Within DFT (r2SCAN), ZnNi2O5 [C2/m] is found to have an energy of formation of -0.98 eV/atom.
Within DFT (r2SCAN), In3AgY2 [P3m1] is found to have a mean Bader charge (Y) of 1.58 e, a mean Bader charge (Ag) of -1.02 e and a mean Bader charge (In) of -0.72 e.
ZnPt2Co [P4mm] was studied in DFT (LDA), where its volume equals 13.1 Å³/atom.
Within hybrid DFT (HSE06), Lu2Ca4O7 [Cmcm] is found to have a theoretical band gap of 5.15 eV.
Within r²SCAN+U, AuCoO2 [R-3m] is found to have an energy of formation of -0.86 eV/atom.
Li2RbAsBr6 [R-3] was studied in PET-OMat-S (machine-learned potential) (remark: without LO-TO splitting), where its top optical phonon equals 271 cm-1.
TaLuS4 [C2/c] (uniaxial [001] strain of +1%) was studied in PET-MAD-S 1.6 (machine-learned potential), where its lowest optical phonon at the zone centre (negative if imaginary) equals 69.35 cm⁻¹.
Within DFT (r2SCAN), palladium(IV) fluoride (PdF4) [Fdd2] is found to have a largest shear thickness coupling k2 of 1.4 %, a largest clamped film e31f of 0.10 C/m² and a largest harvesting figure of 0.29 GPa.
fluorite-type cobalt disilicide [Fm-3m] (strained +6.75% in shear between [110] and [001]) was studied in HSE03, where its lowest optical phonon at the zone centre (negative if imaginary) equals 318.5 cm⁻¹.
Within r²SCAN+U, AlWO4 [P21/c] is found to have a mean on site force constant (Al) of 267 N/m, a mean on site force constant (W) of 556 N/m and a mean on site force constant (O) of 264 N/m.
Within DFT (r2SCAN), tantalum interstitial migration in zincblende cadmium(II) telluride (+2 charge state, unpaired electrons: 3) (remark: The search reached its limit of time before it had tried every likely hop, so a lower path is likelier than usual; If the spin changes on the way, to 1 unpaired electrons, the barrier in r2SCAN could be as low as 0.87 eV) is found to have a migration barrier (in all three dimensions) of 0.98 eV.
GaNiSc [Imma] was studied in DFT (LDA), where its density of states within about 0.4 eV of the Fermi level equals 0.776 states/eV per atom.
Within MACE-MPA-0 (machine-learned potential), PbHgDy [F-43m] is found to have a shear modulus (Hill average) of 6.88 GPa, a Young's modulus (Hill average) of 19.60 GPa, an elastic constant C11 of 50.27 GPa, an elastic constant C12 of 39.86 GPa, an elastic constant C44 of 8.29 GPa and a Poisson's ratio (Hill average) of 0.425.
Within DFT (r2SCAN), SnAu8Ca2 [C2/m] is found to have a field gradient Vzz (Ca) of 2.53 ×10²¹ V/m², a field gradient's asymmetry (Ca) of 0.44, a quadrupole coupling size (Ca) of 2.49 MHz, a highest NQR line (Ca) of 0.524 MHz, a field gradient Vzz (Sn) of -16.0 ×10²¹ V/m² and a field gradient's asymmetry (Sn) of 0.36.
Al4CuCoY2 [Amm2] was studied in DFT (r2SCAN), where its nearest neighbours (Co–Al) equals 2.45 Å, its nearest neighbours (Cu–Al) equals 2.49 Å, its nearest neighbours (Y–Co) equals 2.82 Å and its nearest neighbours (Y–Cu) equals 2.88 Å.
Within r²SCAN-L, BiPd5 [Cmme] (+2.25% uniaxial deformation along [100], cell otherwise fixed) is found to have a density of states within about 0.4 eV of the Fermi level of 0.788 states/eV per atom.
Within DFT (r2SCAN), Ni10ErSi2 [P4/nmm] is found to have an energy of formation of -0.43 eV/atom.
Within PBEsol+DMFT, Heusler Co2MnSi [Fm-3m] (+2.4% (001) biaxial strain) is found to have a largest lasting moment of a d shell in the paramagnet of 3.289 μB and a largest instantaneous moment of a d shell of 3.492 μB.
Within r²SCAN+rVV10, HfMo2(110) [Fd-3m] deposited on CdS(110) [F-43m] (remark: this method failed a lab check: work of separation) is found to have a work of separation of 2.59 J/m².
Within DFT (r2SCAN), In4Pt2YCa [Amm2] is found to have a states at the Fermi level of 0.43 per eV per atom.
hexagonal close-packed elemental ruthenium was studied in DFT (r2SCAN), where its net moment equals 0.00 μB/atom.
Within r²SCAN shifted to the HSE06 gap+SOC, YPbSbI2 [P3m1] is found to have a theoretical onset above band gap of 0.47 eV, an onset of direct absorption at 10 per μm of 2.27 eV, a direct absorption at 589 nm of 6.0 per μm and an efficiency of an ideal solar cell 0.5 μm thick by direct absorption of 17.8 %.
Si66B34 glass (2.258 g/cm3) was studied in r²SCAN+rVV10 (remark: a learned potential made the glass; this method failed its lab check; its conductivities tend to be low), where its Allen-Feldman thermal conductivity at 300 K equals 0.709 W/(m K) and its thermal diffusivity at 300 K equals 0.383 mm²/s.
filled skutterudite Fe4LaAs12 was studied in DFT (r2SCAN), where its bulk modulus equals 121 GPa.
Within DFT (r2SCAN), FeIn12 [Im-3] is found to have a density of states within about 0.4 eV of the Fermi level of 0.452 states/eV per atom, a spin polarisation near the Fermi level of -11.23 % and a largest spin moment on one atom of 2.988 μB.
1L MoSSe (Se side down) contacted by Ti2CCl2 was studied in r²SCAN+rVV10, where its unrelaxed work of separation equals 0.303 J/m², its spacing equals 3.29 Å, its work function of the contact equals 4.621 eV and its change of vacuum level on adding the sheet equals 0.876 eV.
Electron transport in Sn2Zn2SbP3 [C2] was studied in HSE06+SOC, where its highest power factor over relaxation time (with a coefficient of at least 100 microvolt per K, 300 K) equals 1.4 ×10¹⁰ W/(m K² s) and its highest power factor over relaxation time (with a coefficient of at least 100 microvolt per K, 600 K) equals 26 ×10¹⁰ W/(m K² s).
In the lab, Fe2LuO4 (R-3m) shows a band gap of 0.5 eV (optical spectroscopy). Fe2LuO4 [R-3m] was studied in B3LYP, where its theoretical band gap equals 1.60 eV.
Within r²SCAN+SOC, Cd2RbCsF6 [P4/mmm] is found to have a valence spin splitting of 0.00 meV, a valence spin splitting coefficient α of 0.00 eV Å, a conduction spin splitting of 0.00 meV and a conduction spin splitting coefficient α of 0.00 eV Å.
Within HSE06+D3, Al3TeSe2 [C2/m] (at the lattice parameters of Ga3TeSe2) is found to have a mean distance to the nearest neighbour of 2.490 Å and a mean distance from the Al site to its 4 nearest neighbours of 2.528 Å.
Rh3V13 [Amm2] was studied in DFT (r2SCAN), where its reflectance (450 nm) equals 57 %, its reflectance (550 nm) equals 60 %, its reflectance (633 nm) equals 63 % and its reflectance (650 nm) equals 64 %.
Within hybrid DFT (HSE06), NiFeZr2Sb2 [R3m] is found to have a theoretical band gap of 1.35 eV.